According to a hybrid's calculation of manganese's light (HSE06 ΔSCF on r2SCAN+U's structure, scaled to measurement), CaZrGeO5 (P-1, No. 2) has an energy of Mn²⁺'s emission of 2.003 eV.